{"compound": "YAlGe", "space_group": "P21/m", "method": "PBEsol", "average volume per atom [A^3/atom]": 19.8, "measured": "YAlGe (Cmcm): volume = 20.31 Å³/atom (diffraction)"}
{"compound": "ordered Mg0.2Cd0.4Zn0.4S", "space_group": "Imm2", "system": "(001) biaxial strain, ε = +0.5%", "method": "HSE06", "average volume per atom [A^3/atom]": 22.7}
{"compound": "NaScCl4", "space_group": "Pbcn", "method": "r2SCAN+rVV10", "average volume per atom [A^3/atom]": 24.7, "measured": "volume = 25.52 Å³/atom (diffraction)"}
{"compound": "KBa3Sr4Ir4Ta4O24", "space_group": "P-43m", "method": "r²SCAN", "average volume per atom [A^3/atom]": 12.9}
{"compound": "Tl2NiBr5", "space_group": "I4mm", "method": "r²SCAN", "average volume per atom [A^3/atom]": 32.3}
{"compound": "3R-NbSe2", "system": "(0001) biaxial strain, ε = +0.5%", "method": "r2SCAN+D3(BJ)", "average volume per atom [A^3/atom]": 22.2, "measured": "unstrained NbSe2 (R3m): volume = 21.62 Å³/atom (diffraction)"}
{"compound": "MoRh8", "space_group": "I4/mmm", "system": "(001) biaxial strain, ε = -1%", "method": "PET-OMAD-S (machine-learned potential)", "average volume per atom [A^3/atom]": 13.5}
{"compound": "RbIn(CO3)2", "space_group": "R-3", "method": "r²SCAN", "average volume per atom [A^3/atom]": 14.1}
{"compound": "Mg2CuIn3", "space_group": "Cmcm", "method": "r²SCAN", "average volume per atom [A^3/atom]": 21.3}
{"compound": "ordered Cs1.5K0.5NO3", "space_group": "P-3m1", "method": "r²SCAN", "average volume per atom [A^3/atom]": 20.3}
{"compound": "A15 V3Ir", "system": "-3% strain applied along the [001] axis", "method": "SevenNet-0 (machine-learned potential)", "average volume per atom [A^3/atom]": 13.7, "measured": "unstrained V3Ir (Pm-3n): volume = 13.70 Å³/atom (diffraction)"}
{"compound": "Zr3SSe3Te2", "space_group": "P3m1", "method": "rVV10", "average volume per atom [A^3/atom]": 27.3}
{"compound": "Sc3Mn4Al4", "space_group": "Immm", "method": "r²SCAN", "average volume per atom [A^3/atom]": 18.1}
{"compound": "Fe4Ir8In3Ga", "space_group": "Pm-3m", "method": "r²SCAN", "average volume per atom [A^3/atom]": 14.9}
{"compound": "C11H10CdN2O5", "space_group": "P-1", "method": "r2SCAN+rVV10", "average volume per atom [A^3/atom]": 9.7}
{"compound": "Ta2OsAu", "space_group": "P4/nmm", "method": "r²SCAN", "average volume per atom [A^3/atom]": 16.9}